First-principles data

Within r²SCAN, Zr2Fe3Co in P63/mmc is found to have a field gradient Vzz (Zr) of -1.41 ×10²¹ V/m², a field gradient's asymmetry (Zr) of 0.00, a quadrupole coupling size (Zr) of 6.00 MHz, a highest NQR line (Zr) of 1.80 MHz, a field gradient Vzz (Fe) of -3.86 ×10²¹ V/m² and a field gradient's asymmetry (Fe) of 0.19.
NaMn5Se8 in Cm was studied in HSE06, where its computed gap of one spin equals 2.14 eV.
Within r²SCAN, La2Rh4CuSb3 in P-4m2 is found to have a mean Bader basin volume (La) of 21.8 Å³, a mean Bader basin volume (Rh) of 20.8 Å³, a mean Bader basin volume (Cu) of 14.4 Å³ and a mean Bader basin volume (Sb) of 21.9 Å³.
Within r²SCAN, La2Ga3Si2 in C2/m is found to have a permittivity at 633 nm (ε1) of -3.0 and a permittivity at 633 nm (ε2) of 26.
amorphous 25Ta2O5–48.8SiO2–26.2HfO2 (mol%) was studied in r2SCAN+rVV10 (remark: a learned potential made the glass), where its density equals 5.623 g/cm³, its Young's modulus equals 77.101 GPa, its mean coordination of the cations equals 4.984, its mean bond length equals 1.875 Å and its formation energy equals -3.121 eV/atom.
BaAg4In4 in P42/nmc was studied in r²SCAN, where its formation energy equals -0.23 eV/atom.
Ni3Al in Cmmm was studied in PBEsol (remark: doubtful), where its mean Fermi velocity equals 2.265 10⁵ m/s.
Ba2TaSnO6 in P4/mmm (+1.5% [110] uniaxial strain, lateral dimensions fixed) was studied in TM, where its density of states within about 0.2 eV of the Fermi level equals 0.100 states/eV per atom, its energy relative to the unstrained cell equals 2.268 meV/atom and its uniaxial stress, positive in tension equals 3.850 GPa.
CuMnTeO6 in Pc was studied in r2SCAN+U, where its energy above hull equals 11 meV/atom, its density equals 6.10 g/cm³ and its formation energy with spin-orbit coupling equals -1.276 eV/atom.
SnGeS2 in Pmn21 was studied in r2SCAN+rVV10, where its mean electron effective mass equals 0.40 m_e.
Within r²SCAN, Sc2Sb in P4/nmm is found to have a net spin moment (with spin-orbit coupling) of 0.38 μB per formula unit.
Within MACE-MPA-0 (machine-learned potential), Rb2FeBr4 in I4/mmm (remark: not the ground state) is found to have a lowest optical phonon at the zone centre (negative if imaginary) of 28.34 cm⁻¹.
Pd2Au8In in C2/m was studied in r²SCAN, where its states at Fermi level with spin-orbit coupling equals 0.35 per eV per atom.
Within r2SCAN+D3(BJ), LiBi4Nb3O14 in C2/c is found to have a lowest optical phonon at the zone centre (negative if imaginary) of 45.08 cm⁻¹, a mean electronic relative permittivity of 5.797 and a long-wavelength refractive index (mean over directions) of 2.408.
Experiment gives ZnO (P63mc) a highest zone-centre phonon of 552 cm⁻¹ (the silent B1 mode, at 10 K, by inelastic neutron scattering, on a single crystal). Within r2SCAN0, wurtzite ZnO in P63mc (remark: without LO-TO splitting) is found to have a highest zone-center phonon frequency of 572 cm-1.
Within r2SCAN+SOC, Na2CdGeF8 in Cmmm is found to have a valence spin splitting of 0.00 meV, a valence spin splitting coefficient α of 0.00 eV Å, a conduction spin splitting of 0.00 meV and a conduction spin splitting coefficient α of 0.00 eV Å.
Within HSEsol, Ag7BeZnIn23As16Se16 in P1 is found to have a computed band gap of 0.51 eV.
Measurements on unstrained MnCO3 (calcite, R-3c) find an ordered moment of 5 μB (for Mn). rhodochrosite (MnCO3) (-1% [0001] uniaxial strain) was studied in mBJ, where its largest spin moment on one atom equals 4.599 μB.
Mg4PdAg3 in P4/mmm was studied in r²SCAN, where its permittivity at 633 nm (ε1) equals -13 and its permittivity at 633 nm (ε2) equals 11.
Within r2SCAN+U, Fe5Sb(PO4)6 in P1 is found to have an electrons per atom (filled shells, Fe 3d) of 5.8, a band centre from the valence band top (filled shells, Fe 3d) of -5.41 eV, an electrons per atom (filled shells, Sb 5s) of 0.7, a band centre from the valence band top (filled shells, Sb 5s) of -11.65 eV, an electrons per atom (filled shells, Sb 5p) of 1.1 and a band centre from the valence band top (filled shells, Sb 5p) of -8.39 eV.
monoclinic Mo9O26 in P2/c was studied in r2SCAN+U, where its shear modulus equals 49.8 GPa, its Young's modulus equals 128 GPa, its Poisson ratio equals 0.28, its density equals 4.24 g/cm³, its hydrostatic bulk modulus equals 86.8 GPa and its universal anisotropy index equals 0.74.
Within r2SCAN+rVV10, SnSb3As in Cc is found to have an electron mass (at 5° from [101]) of 0.075 m_e, an electron mass (at 22° from c) of 0.48 m_e and an electron mass (along b) of 0.74 m_e.
Within PBEsol, Sr2AuO2Br in R-3m (constrained to the Ba2AuO2Br lattice) is found to have a lowest optical phonon at the zone centre (negative if imaginary) of 41.35 cm⁻¹, a mean electronic relative permittivity of 3.661, a long-wavelength refractive index (mean over directions) of 1.913 and a birefringence (extraordinary less ordinary index) of 0.033.
A fluorine monovacancy (V_{F}) in CaZr2F10 in C2/c (4e site at (0, 0.32, 0.25), most favorable growth conditions for the defect) was studied in r2SCAN with HSE06 band edges, where its formation energy with Fermi level in mid gap equals -1.15 eV.
Within r²SCAN, Li2ZnCl4 in Pnma is found to have a rms displacement at 298 K (Cl, a) of 0.143 Å, a rms displacement at 298 K (Cl, b) of 0.144 Å and a rms displacement at 298 K (Cl, c) of 0.129 Å.
Within r2SCAN+SOC, p-type conduction in KNdTe2 in R-3m is found to have a Seebeck coefficient at 300 K (doping 1e+18 per cm³) of 397 μV/K, a Seebeck coefficient at 300 K (doping 1e+19 per cm³) of 209 μV/K, a Seebeck coefficient at 300 K (doping 1e+20 per cm³) of 77 μV/K and a Seebeck coefficient at 300 K (doping 1e+21 per cm³) of 27 μV/K.
NaMnSn2Cl8 in P2/m was studied in r2SCAN+U+rVV10, where its quadrupole coupling size (Mn) equals 8.45 MHz, its highest NQR line (Mn) equals 2.39 MHz, its field gradient Vzz (Sn) equals 3.42 ×10²¹ V/m² and its field gradient's asymmetry (Sn) equals 0.81.
A (001) thin film of RbNaMgO2 (~9 Å thick, indexed on the ordered crystal's axes, outermost Rb replaced by Tl) was studied in rVV10, where its ionization energy equals 4.15 eV.
Ba2CuOsO6 in I4/mmm was studied in r2SCAN+U, where its net magnetic moment equals 0.28 μB/atom.
Sc6MnGa5 in Immm was studied in r²SCAN, where its log moment slope with log volume equals 0.72 and its hydrostatic bulk modulus equals 79.0 GPa.
Within r2SCAN+rVV10, LaMg3As3 in R-3 (calculated at 300 K) is found to have a lattice thermal conductivity (a) of 4.2 W/(m K), a lattice thermal conductivity (b) of 4.2 W/(m K) and a lattice thermal conductivity (c) of 4.2 W/(m K).
Cu2ZnSnS4 in I-4 was studied in HSE06+SOC, where its undoped conductivity over relaxation time (900 K) equals 0.0019 ×10¹⁸ per Ω m s.